cubic Ba2 Mn1 O6 Re1 (Fm-3m) was studied in r2SCAN+U, where its J_s equals 0.34 T and its degree of spin polarisation at the Fermi energy equals -100 %. In experiments on Ba2 Mn1 O6 Re1 (Fm-3m), the saturation moment per atom is 0.391 μB.
triclinic C7H5NTe5 (P-1) was studied in rVV10, where its mean atomic volume equals 17.3 Å^3/atom.
Within r2SCAN, CuGe3 (Pmma) is found to have a D_calc of 5.84 g/cm^3, an energy relative to competing phases of 59 meV atom⁻¹, a crystal binding energy relative to isolated atoms of 3.82 eV per atom and a density of states at the Fermi level of 0.10 per eV per atom.
Within r2SCAN+rVV10, tetragonal Al1 Ba1 Cu1 (P4/nmm) is found to have a reflectivity (450 nm) of 49 %, a reflectivity (550 nm) of 51 %, a reflectivity (633 nm) of 62 % and a reflectivity (650 nm) of 64 %.
Within PBEsol+DMFT at 600 K with a fixed double counting, γ′-Ni3Al (Pm-3m) (double counting: fixed, kelvin: 600) is found to have a proportion of states on the magnetic ions at the poorer edge of the DMFT band gap, defined as 0 if the gap is absent or set by a broad band of 0.00 %.
Within r2SCAN, monoclinic Ir3 Ni1 Ru2 (C2/m) is found to have an ε_2^inter(3 eV) of 21 and an ε_2^inter(5 eV) of 6.1.
tetragonal Ag1 Ga5 S4 Se4 (P-42m) was studied in r2SCAN + SOC (remark: The undoped crystal's own electrons and holes change the coefficient by 10 μV/K or more up to 10¹⁸ per cm³ at 900 K, and the second set's often at heavier doping and lower temperature too. Those values hang on the gap, and on giving electrons and holes the same relaxation time. r2SCAN usually makes a gap too narrow. HSE06 gives these bands a gap of 1.49 eV), where its intrinsic conductivity normalised by the relaxation time τ at 600 K equals 0.00084 ×10¹⁸ per Ω m s and its intrinsic conductivity normalised by the relaxation time τ at 900 K equals 0.029 ×10¹⁸ per Ω m s.
hexagonal Mo1 Te2 (P-6m2) was studied in r2SCAN+rVV10 and r2SCAN, where its main Raman peak position equals 176 1/cm, its percentage contribution of the strongest mode to the total integrated Raman intensity equals 96, its scattering efficiency per unit path length and solid angle of the strongest Raman peak equals 3900 ×10⁻⁹ per cm per sr, its summed Raman efficiency ΣS_i (all peaks) equals 4100 ×10⁻⁹ per cm per sr and its directionally averaged high-frequency permittivity equals 13.01. Experimentally, Mo1 Te2 (2H, P63/mmc) has an electronic permittivity of 8.4 (along c, from reflectance at 1.6 um, at liquid-nitrogen temperature).
GeSb2Te4 (R3m) (-2% biaxial strain in the (0001) plane) was studied in rVV10, where its softest optical mode frequency at q = 0 (negative if unstable) equals 32.21 1/cm.
Within r2SCAN + SOC, PbMnIrO6 (P-31c) is found to have a Mn orbital magnetic moment (spin quantization axis along [1 −1 0]) of -0.018 Bohr magnetons.
cubic I6 Mn1 Rb2 (Fm-3m) was studied in HSE06, where its largest sphere-integrated Mn moment magnitude equals 4.07 Bohr magnetons and its largest sphere-integrated I moment magnitude equals 0.14 Bohr magnetons.
Within r2SCAN+U, monoclinic Cs1 O8 Ti1 W2 (C2/m) is found to have a formation energy relative to the convex hull of 70 meV atom⁻¹ and a D_calc of 4.79 g/cm^3.
Within r2SCAN and r2SCAN+rVV10, monoclinic S1 Se1 (C2) is found to have a refractive index for polarisation parallel to the b-axis of 2.273, a refractive index for light polarized at θ = 88° from z and φ = 180° from x of 2.473 and a refractive index for light polarized at θ = 2° from z and φ = 0° from x of 2.941.
Cu2HgSnSe2S2 (Fmm2) was studied in r2SCAN, where its Cu–S nearest-neighbor distance equals 2.30 Å, its Cu–Se nearest-neighbor distance equals 2.43 Å, its Sn–S nearest-neighbor distance equals 2.47 Å and its Hg–S nearest-neighbor distance equals 2.60 Å.
Within r2SCAN+U, FeP4O11 (P-1) is found to have a stiffness matrix element C11 of 81.8 GPa, a stiffness matrix element C12 of 3.3 GPa, a stiffness matrix element C13 of 10.4 GPa, a stiffness matrix element C22 of 82.1 GPa, a stiffness matrix element C23 of 12.2 GPa and a stiffness matrix element C33 of 68.3 GPa.
Within r2SCAN, fluoride garnet Na3Li3In2F12 (remark: without LO-TO splitting) is found to have a highest-frequency Γ mode without LO–TO splitting of 599 1/cm.